KYO2 [R-3m] / LAK (remark: doubtful: it includes the strain energy of another functional's geometry) / enthalpy of formation -3.08 eV atom⁻¹
ZnScGaO4 [R3m] / HSE06 / calculated E_gap 4.21 eV
Al3PAs2 [P3m1], (10-10)-plane biaxial strain: +1% / PET-OMat-S+D3(BJ) (machine-learned potential) / Tr(κL)/3 at 300 K 48.88 W m-1 K-1 / in-plane (⊥ c) lattice thermal conductivity at 300 K 54.08 W m-1 K-1 / c-axis component of the lattice thermal conductivity tensor at 300 K 38.48 W m-1 K-1 / direction-averaged lattice contribution to the thermal conductivity at 300 K with every element isotopically pure 48.88 W m-1 K-1
LiCuAl [P63/mmc], wavelength: 250, thickness: 10 / PBEsol / smallest principal plasma frequency ħω_p 6.78 eV / intermediate-to-maximum principal plasma frequency ratio 0.93 / reflectance at 250 nm 68 % / localized surface plasmon resonance quality factor −ε1/ε2 at 250 nm 1.64 / CIELAB L* 82 / colour coordinate a* 5
RuCuAl2 [P4/mmm] / PW91 (remark: without LO-TO splitting) / highest phonon wavenumber at q = 0 (without LO–TO splitting) 395 cm-1
Al2CrVO6 [R3] / r²SCAN+U / site magnetic moment (max.) 2.48 μB / spontaneous magnetization 0.63 T / energy advantage of parallel spin alignment over the best alternative arrangement 5 meV per magnetic atom
ScCo5 [P6/mmm] / r²SCAN / ρ_calc 7.26 g/cm^3 / energy above the convex hull of competing phases 47 meV/atom / atomization energy per atom 4.70 eV atom⁻¹
ordered CuI0.5Br0.5 [Pnma] / HSE06 / calculated E_gap 2.72 eV
Cs2Tl(BF4)3 [P-4m2] / PBE / calculated E_gap 6.67 eV
Nb3CN [R3m] / PBEsol / lowest zone-centre optic mode frequency (negative when imaginary) 109.8 cm-1 / basal-plane ρe-ph at 300 K 40.47 μΩ-cm / 300 K lattice-scattering resistivity along c 35.10 μΩ-cm / dimensionless electron–phonon coupling λel-ph 0.950 / electron mean free path λ (300 K) 2.649 nm
InTeBr [P21/c] / r²SCAN+rVV10 / net spin moment 0.00 Bohr magnetons per atom
L11 PtCu [R-3m] / r²SCAN / lowest zone-centre optic mode frequency (negative when imaginary) 113.8 cm-1
Li9BN4 [C2/m] / HSE06 / calculated smallest direct gap 3.05 eV / ρ_calc 1.62 g/cm^3
BaN2 [C2/c] / r²SCAN+rVV10 / ρ_calc 5.05 g/cm^3 / total density of states (TDOS) at EF 0.47 per eV per atom
ordered Ta0.5Nb0.5C [R-3m] / PBEsol / C13 210.7 GPa / C33 573.9 GPa / C44 265.7 GPa / Poisson's ratio (Voigt–Reuss–Hill average) 0.223 / vL (polycrystal) 7.505 km s⁻¹ / polycrystalline transverse sound velocity 4.483 km s⁻¹
HfTiSi [F-43m] / PET-OMat-S (machine-learned potential) / cell volume per atom 20.7 Å3/atom
TaW3Si8 [P4/mmm] / r²SCAN / bulk modulus B 223 GPa
B33 ZrAl / r²SCAN / enthalpy of formation -0.52 eV atom⁻¹; vs expt.: formation enthalpy -106 kJ/mol, or -0.5493 eV/atom (Knudsen effusion)
D019 Ti3Al / PBEsol / enthalpy of formation -0.29 eV atom⁻¹; vs expt.: formation enthalpy -100 kJ/mol
LiGd2S3 [C2/c] / r²SCAN / site magnetic moment (max.) 7.06 μB / spontaneous magnetization 0.00 T / magnitude of the spin polarisation of the Fermi-level density of states 0.0 % / energy advantage of parallel spin alignment over the best alternative arrangement -15 meV per magnetic atom
L21 GdAu2In / the Hubbard-I limit (on PBEsol, with multiplets scaled to measurement) / f-ion oxidation state (Hubbard-I) 3 / Hubbard-I charge-transfer energy ΔCT (filled bands → f shell) 4.6 eV
NaHg [Fd-3m] / r²SCAN / cell volume per atom 23.7 Å3/atom; vs expt.: NaHg (Cmcm): volume 25.26 Å³/atom (diffraction)
rock-salt RbBr [Fm-3m] / r²SCAN+rVV10 / dimensionless Fröhlich parameter α (electrons) 3.34 / binding energy of the large electron polaron 56.5 meV / Fröhlich hole–LO-phonon coupling constant α 8.37 / average energy of the polar LO modes 16 meV / static dielectric constant ε0 in the Fröhlich polaron model 4.5
ScSe [P63/mmc], lattice parameters set to ScTe values / PBEsol / electrical resistivity at 300 K 93.3 μΩ-cm